Ca2AuGa3 [Fmmm]; r2SCAN; mass per unit volume 6.23 g/cm3
rutile MoO2 [P42/mnm]; r²SCAN+U; mean on-site interatomic force constant (IFC) for Mo 396 N/m; mean on-site interatomic force constant (IFC) for O 192 N/m
Si3 Ti2 [Fdd2, orthorhombic]; PET-OMAD-S (machine-learned potential); G_Hill 73.35 GPa; Hill Young's modulus E_H 188.1 GPa; Poisson's ratio (Voigt–Reuss–Hill average) 0.282; polycrystalline P-wave velocity 7.476 km s⁻¹; polycrystalline transverse sound velocity 4.117 km s⁻¹; Θ_D (elastic) 569.4 K
Ca1 Ge1 Sr1 [Pnma, orthorhombic], at 600 K; r2SCAN; lattice thermal conductivity κ_L 0.94 W/m-K; lattice thermal conductivity κ_l in the absence of isotopic disorder 0.95 W/m-K; lattice thermal conductivity of a polycrystal with 100 nm grains 0.83 W/m-K; thermal diffusivity α (lattice only) 0.70 mm²/s; isochoric volumetric heat capacity 1.35 MJ/(m³ K); heat-capacity-weighted anharmonic linewidth (% of frequency) 3.5
Li3BiS4 [I-42m]; r2SCAN; hole effective mass m_h* harmonically averaged over directions 0.671 m0; Γ-point frequency of the computational cell's topmost phonon branch 387.2 cm⁻¹
α-stannous sulfide; HSE06; mean atomic volume 25.3 Å^3/atom; vs experiment: volume = 24.19 Å³/atom (diffraction)
La5O2NS4 [C2/m], holes; r²SCAN+SOC; thermoelectric power at 600 K and a carrier density of 1e+18 cm⁻³ 649 μV K⁻¹; thermoelectric power at 600 K and a carrier density of 1e+19 cm⁻³ 450 μV K⁻¹; thermoelectric power at 600 K and a carrier density of 1e+20 cm⁻³ 249 μV K⁻¹; thermoelectric power at 600 K and a carrier density of 1e+21 cm⁻³ 22 μV K⁻¹
S1 Sr2 Te1 [R3̄m, rhombohedral]; r2SCAN; C33 70.53 GPa; C44 34.82 GPa; Poisson's ratio (Voigt–Reuss–Hill average) 0.232; polycrystalline P-wave velocity 4.290 km s⁻¹; polycrystalline transverse sound velocity 2.535 km s⁻¹; Θ_D (elastic) 262.2 K
Mn5 Sc2 [P1, triclinic]; r2SCAN; mass per unit volume 5.14 g/cm3; formation energy with respect to competing phases 17 meV per atom; E_coh per atom 3.56 eV atom⁻¹; DOS at E_F 0.84 per eV per atom
O8 Sr2 Te3 [C2/c, monoclinic], electron carriers; HSE06+SOC; thermoelectric power at 900 K and a carrier density of 1e+18 cm⁻³ -732 μV K⁻¹; thermoelectric power at 900 K and a carrier density of 1e+19 cm⁻³ -534 μV K⁻¹; thermoelectric power at 900 K and a carrier density of 1e+20 cm⁻³ -335 μV K⁻¹; thermoelectric power at 900 K and a carrier density of 1e+21 cm⁻³ -139 μV K⁻¹
La2 Mg4 Pd1 Pt1 [Amm2, orthorhombic]; r2SCAN; imaginary part of the interband dielectric function at 0.5 eV 59; imaginary part of the interband dielectric function at 0.75 eV 45; imaginary part of the interband dielectric function at 1 eV 32; imaginary part of the interband dielectric function at 1.25 eV 24; imaginary part of the interband dielectric function at 1.5 eV 24; imaginary part of the interband dielectric function at 2 eV 21
Ba2 Bi1 Ge1 S5 [Cmc2₁, orthorhombic]; r²SCAN+rVV10; orbital-resolved DOS at E_F for Ba 5d (eV⁻¹ per Ba atom) 0.007; orbital-resolved DOS at E_F for Bi 6s (eV⁻¹ per Bi atom) 0.001; orbital-resolved DOS at E_F for Bi 6p (eV⁻¹ per Bi atom) 0.007; orbital-resolved DOS at E_F for Ge 4s (eV⁻¹ per Ge atom) 0.093; orbital-resolved DOS at E_F for Ge 4p (eV⁻¹ per Ge atom) 0.065; orbital-resolved DOS at E_F for S 3p (eV⁻¹ per S atom) 0.028